Calculated properties

## Mo1 S2 (R-3m, No. 166)
r²SCAN+rVV10 results
lattice constant a: 3.194 Å
lattice constant c: 19.93 Å
density: 4.529 g/cm³
mean distance to the nearest neighbour: 2.418 Å
experiment: Mo1 S2 (molybdenite, P63/mmc): density = 4.9982 g/cm³ (299 K, X-ray diffraction)

## NiAs-type MgTe (P63/mmc), Si substituting for Mg, 12.5% Si
HSE06 results
lattice constant a: 4.183 Å
lattice constant c: 6.857 Å
mean distance from the doped site to its 6 nearest neighbours: 2.940 Å
change in volume per atom: -0.427 %

## ordered Mg0.5Zn0.5O (Pmmn, No. 59)
r²SCAN results
lattice constant a: 3.003 Å
lattice constant b: 4.232 Å
lattice constant c: 5.988 Å
density: 5.310 g/cm³
mean distance to the nearest neighbour: 2.100 Å
shortest distance from Zn to its first shell of neighbours: 2.116 Å

## Cr1 N2 W2 Zr1 (P4mm, No. 99)
r²SCAN results
lattice constant a: 3.071 Å
lattice constant c: 7.634 Å
density: 12.43 g/cm³
mean distance to the nearest neighbour: 2.131 Å
mean distance from Zr to its 5 nearest neighbours: 2.225 Å

## Hf3Ti2Se9Te (P3m1)
r²SCAN+D3(BJ) results
lattice constant a: 3.693 Å
lattice constant c: 30.98 Å
density: 6.669 g/cm³
mean distance to the nearest neighbour: 2.631 Å
shortest distance from Te to its first shell of neighbours: 2.793 Å
longest distance from Te to its first shell of neighbours: 2.793 Å

## pyrite-type RuS2
r²SCAN results
lattice constant a: 5.640 Å
experiment: a = 5.59 Å (pyrite)

## Al2 B3 N5 (I-4m2, No. 119), pressurized to 2 GPa
r²SCAN results
lattice constant a: 2.736 Å
lattice constant c: 20.04 Å
density: 3.462 g/cm³
mean distance to the nearest neighbour: 1.678 Å
shortest distance from N to its first shell of neighbours: 1.619 Å
longest distance from N to its first shell of neighbours: 1.814 Å

## chalcopyrite ZnSnAs2
GGA-PBEsol results
lattice constant a: 5.842 Å
lattice constant c: 11.727 Å
experiment: a = 5.851, c = 11.704 Å (chalcopyrite, 298 K)

## Pb3Sn2SeTe4 (Cm)
r²SCAN results
lattice constant a: 7.833 Å
lattice constant b: 4.526 Å
lattice constant c: 18.67 Å

## ordered Sn0.3Ge0.1Si0.6 (Cm, No. 8)
GGA-PBEsol results
lattice constant a: 7.084 Å
lattice constant b: 4.090 Å
lattice constant c: 16.93 Å

## monoclinic CrCl3
GGA-PBEsol results
lattice constant a: 5.935 Å
lattice constant b: 10.278 Å
lattice constant c: 6.452 Å
cell angle β: 106.67 degrees
experiment: a = 5.958, b = 10.333, c = 6.11 Å (powder X-ray diffraction with Si standard, on the paper's own axes)

## Au1 O1 Se1 Y1 (Cmme, No. 67)
r²SCAN results
lattice constant a: 5.588 Å
lattice constant b: 5.620 Å
lattice constant c: 9.580 Å
density: 8.408 g/cm³
mean distance to the nearest neighbour: 2.394 Å

## Ga3Al2N3As2 (R3m), Sn substituting for As (next to 4 Ga), 25% Sn
r²SCAN results
lattice constant a: 3.357 Å
lattice constant c: 47.58 Å
mean distance from the doped site to its 4 nearest neighbours: 3.171 Å
change in volume per atom: 2.114 %

## Ag8 Ge1 S6 (Pna21, No. 33)
RPBE results
remark: it relaxed far from the starting structure
lattice constant a: 15.526 Å
lattice constant b: 7.834 Å
lattice constant c: 11.022 Å
experiment: a = 15.147, b = 7.469, c = 10.584 Å (powder X-ray diffraction, on the paper's own axes)

## rocksalt CdTe
r²SCAN results
lattice constant a: 6.087 Å
density: 7.068 g/cm³
mean distance to the nearest neighbour: 3.044 Å
mean distance from Cd to its 6 nearest neighbours: 3.044 Å
experiment: CdTe (F-43m): density = 5.85 g/cm³ (300 K)

## W2SnS6 (P3m1), -3% biaxial strain in the (0001) plane
r²SCAN+D3(BJ) results
lattice constant a: 3.203 Å
lattice constant c: 18.69 Å
density: 6.785 g/cm³
mean distance to the nearest neighbour: 2.436 Å
shortest distance from Sn to its first shell of neighbours: 2.485 Å
longest distance from Sn to its first shell of neighbours: 2.485 Å